[HSE06 hybrid DFT] AlCuSi2P4 (space group I-42m): ΔE_f = -0.37 eV per atom
[PBEsol+D3] AlBiF6 (space group R-3) (remark: doubtful: it relaxed to a cell whose proportions differ from the given one's by over 8%): ΔE_f = -2.96 eV per atom
[r²SCAN+rVV10] AlBiSe2F4 (space group P-1): ΔE_f = -2.35 eV per atom
[SevenNet-0 (machine-learned potential)] BiAg3K3P (space group R3m): ΔE_f = -0.29 eV per atom
[r²SCAN+rVV10] Al4InP5 (space group I-4): ΔE_f = -0.65 eV per atom
[DFT-LDA] GaFe2U2 (space group P4/mbm): ΔE_f = -0.23 eV per atom
[PET-MAD-S 1.6 (machine-learned potential)] Na2KAsS4 (space group I-42m): ΔE_f = -0.99 eV per atom
[r²SCAN+D3(BJ)-ATM+SOC] ZrTe2 (zirconium(IV) telluride) (space group R-3m) (remark: doubtful: it includes the strain energy of another functional's geometry): ΔE_f = -1.05 eV per atom; vs lab value: ZrTe2 (P-3m1): formation enthalpy -1.016 eV/atom (powder, 298.15 K, fluorine combustion calorimetry)
[r2SCAN meta-GGA] Au2Pt3Ba (space group P6/mmm): ΔE_f = -0.56 eV per atom
[r²SCAN+U] ULi2Br6 (space group C2/m): ΔE_f = -1.66 eV per atom
[DFT-LDA] PdZrHfS6 (space group P1) (remark: doubtful: it includes the strain energy of another functional's geometry): ΔE_f = -1.19 eV per atom
[r2SCAN meta-GGA] NaCsF3 (space group C2/m): ΔE_f = -2.34 eV per atom